Calculated properties

cubic Cs₄Ag₃NpBr₁₂ (space group No. 229) by r2SCAN+U => states at the Fermi level 0.18 per eV per atom
triclinic Y₆RhBr₁₀ (space group No. 2) by r2SCAN+rVV10 => electrons per atom (filled shells, Y 4d) 1.8, band centre from the valence band top (filled shells, Y 4d) -3.27 eV, electrons per atom (filled shells, Rh 4d) 8.1, band centre from the valence band top (filled shells, Rh 4d) -3.14 eV, electrons per atom (filled shells, Br 4p) 5.4, band centre from the valence band top (filled shells, Br 4p) -5.28 eV
Li2MoO3 (space group C2/m) by r2SCAN+U shifted to the HSE06 gap => refractive index at long wavelengths 2.21, electronic permittivity 4.90, refractive index at 589 nm 2.35, birefringence at long wavelengths 0.222, birefringence at 589 nm 0.306, onset of direct absorption at 1 per μm 1.97 eV
tetragonal Rb₂KMg₂Cl₇ (space group No. 139) by r2SCAN + spin-orbit coupling => valence spin splitting 0.00 meV, valence spin splitting coefficient α 0.00 eV Å, conduction spin splitting 0.00 meV, conduction spin splitting coefficient α 0.00 eV Å
monoclinic ordered Hf₀.₂₅Zr₁.₇₅BN (space group No. 8) by TPSS (remark: doubtful: it includes the strain energy of another functional's geometry) => formation energy -1.33 eV/atom
tetragonal ordered Cd₀.₅Zn₀.₅GeP₂ (space group No. 82), at a temperature of 300 K by r2SCAN => lattice thermal conductivity (a) 19 W/(m K), lattice thermal conductivity (b) 19 W/(m K), lattice thermal conductivity (c) 19 W/(m K)
orthorhombic ordered Cs₀.₅Li₀.₅LaO₂ (space group No. 63) by r2SCAN => shear modulus 35.4 GPa, Young's modulus 92.3 GPa, Poisson ratio 0.30, density 5.62 g/cm³, hydrostatic bulk modulus 78.6 GPa, universal anisotropy index 0.54
tetragonal La₃Si₂ (space group No. 127) by r2SCAN => volume 28.3 Å³/atom
olivine-type CaMgGeO₄ by r2SCAN => calculated band gap 4.38 eV
CoTi on amorphous HfO2 by r2SCAN with HSE06 band edges (remark: a learned potential made the glass; doubtful) => hole barrier 4.187 eV
CoNiGa2 (space group P4/mmm) by r2SCAN => volume 11.9 Å³/atom
tetragonal Fr₃PdH₅ (space group No. 127) by HSE06 => calculated least direct gap 3.08 eV, calculated band gap with spin-orbit coupling 2.81 eV, calculated least direct gap with spin-orbit coupling 2.98 eV
tetragonal Ag₂CrF₆ (space group No. 136) by HSE06 => calculated band gap 0.00 eV
tetragonal ordered KCd₀.₅Zn₀.₅F₃ (space group No. 123) by r2SCAN => magnetic moment 0.00 μB/atom
orthorhombic Ti₂VSn (space group No. 40) by r2SCAN => states at Fermi level with spin-orbit coupling 0.74 per eV per atom
monoclinic InAlTe₃ (space group No. 9), missing tellurium atom, crystallographic site 4a located at 0.39, 0.43, 0.65 by r2SCAN+rVV10 with HSE06 band edges (remark: further charges may be stable) => zero phonon line (hole capture at charge -1) 1.39 eV, relaxation energy (hole capture at charge -1) 0.38 eV, mean phonon energy (hole capture at charge -1) 15 meV, lower bound on the Huang Rhys factor (hole capture at charge -1) 25.8, classical barrier to nonradiative capture (hole capture at charge -1) 0.67 eV, emission peak if radiative (hole capture at charge -1) 1.01 eV
trigonal BaLa₂Se₃ (space group No. 164), neutral barium on the lanthanum site, pure-element reservoirs, 24-atom supercell by WC (remark: doubtful: it includes the strain energy of another functional's geometry) => formation energy -0.16 eV
kyanite (Al₂SiO₅), aluminum on the silicon site, 2i site at (0.31, 0.29, 0.67) by HSE06 (remark: further charges may be stable) => emission width at 300 K (electron capture at charge 0) 0.85 eV
Ba4Ta2O9 (space group P63/m), Pb substituting for Ta, 1 in 4 by r2SCAN => net spin moment of the cell 1 μB, largest spin moment on one atom 0.178 μB
tetragonal CrNi₆Cu (space group No. 123) by r2SCAN => nearest neighbours (Cr–Ni) 2.48 Å, nearest neighbours (Ni–Cu) 2.48 Å, nearest neighbours (Ni–Ni) 2.48 Å
ScNiSi/In₂AsP(001) stack by r2SCAN => interface energy 0.02 J/m²
rhombohedral FeCrF₆ (space group No. 148), at a temperature of 600 K by r2SCAN+U => cubic forces at classical thermal displacements percent of harmonic 26, four phonon percent of heat carrying phonons scattering 16, tunnelling percent of conductivity 12
hexagonal Nb₃Ni₂ (space group No. 194) by r2SCAN => density of states within about 0.2 eV of the Fermi level 1.075 states/eV per atom
P6/mmm SrAg5(0001) on P63/mmc WS2(0001) by r2SCAN+rVV10 (remark: this method failed a lab check: work of separation) => work of separation 0.744 J/m²
rhombohedral Fe₆Co (space group No. 148) by r2SCAN => interband ε2 (3 eV) 15, interband ε2 (5 eV) 6.0
K2CuVSe2S2 (space group Fdd2), temperature: 300 by Boltzmann equation in r2SCAN => mean width of the phonons, as a share of their frequency, at 300 K by the Boltzmann equation in r2SCAN 9.21 %
triclinic CuS₂Cl₆ (space group No. 2) by r2SCAN+rVV10 => electron density of states mass 7.2 m_e, effective density of conduction states at 300 K 4.8e+20 per cm³, distance to the next conduction band of its spin 1.16 eV, hole mass 4.1 m_e, hole density of states mass 7.5 m_e, effective density of valence states at 300 K 5.1e+20 per cm³
triclinic C₆H₈Na₂O₁₁S₂ (space group No. 2) by r2SCAN+rVV10 => electrons per atom (filled shells, S 3p) 1.4, band centre from the valence band top (filled shells, S 3p) -7.47 eV
NaScNp2O8 (space group Cmmm) by r2SCAN => distance to the next valence band of its spin 0.00 eV
monoclinic YSc₂Fe (space group No. 11), Sc 2p core level, reference: scandium, in space group 194 by r2SCAN => binding energy from the Fermi level 398.25 eV, binding energy shift -0.05 eV, initial state part of the shift 0.08 eV, screening part of the shift -0.13 eV
monoclinic Sc₂GaSi (space group No. 11) by r2SCAN => reflectance (450 nm) 44 %, reflectance (550 nm) 46 %, reflectance (633 nm) 42 %, reflectance (650 nm) 41 %
orthorhombic CuGeO₃, biaxially strained by +1% in the (001) plane, cell otherwise fixed by r2SCAN+D3(BJ) (remark: not the ground state; without LO-TO splitting) => highest zone-center phonon 864 cm-1 [measured: unstrained CuGeO3 (orthorhombic, Pmma): highest zone-centre phonon = 880 cm⁻¹ (powder, 300 K, FT-Raman spectroscopy)]